Simulation summary

ScCu3O6 in Cmmm, #65 / r²SCAN+U / volume per atom 10.2 Å3/atom
ordered CdS0.2Se0.2Te0.6 in R3m, #160 / Stillinger-Weber (force field) / volume per atom 30.7 Å3/atom
SrGeCl6 in Fm-3m, #225 / r2SCAN / volume per atom 34.7 Å3/atom
CdAu2GeTe4 in Amm2, #38 / PBEsol / volume per atom 31.1 Å3/atom
NaP3H2 in Cc, #9 / r2SCAN / volume per atom 20.0 Å3/atom
Mg5PdIn2 in I4/mmm, +1% biaxial strain in the (001) plane / r2SCAN / volume per atom 20.3 Å3/atom
In7Pb5 in Pmm2 / r2SCAN / volume per atom 28.6 Å3/atom
BaLaZnNbO6 in P1 / r2SCAN / volume per atom 13.2 Å3/atom
Sr2Rh4ZnSn3 in P-4m2 / r2SCAN / volume per atom 21.4 Å3/atom
Mo10LiN12 in P-31m, #162 / r2SCAN / volume per atom 10.1 Å3/atom
B3PSb2 in P3m1, #156 / r2SCAN / volume per atom 15.9 Å3/atom
Al2NiMn in P4/mmm, #123 / LDA / volume per atom 11.7 Å3/atom
Ni2CoB in Pnma, #62 / r2SCAN / volume per atom 9.2 Å3/atom
Sn2BaP2 in P4_2mc, #105 / r²SCAN+rVV10 / volume per atom 29.7 Å3/atom
WGa2N4 in R-3, #148, treated as non-magnetic / r2SCAN / volume per atom 13.8 Å3/atom
Ag in Fm-3m, +1.5% biaxial strain in the (110) plane / HSE06 / volume per atom 18.0 Å3/atom; vs experimental value: unstrained Ag (Fm-3m): volume = 17.05 Å³/atom (293 K, diffraction)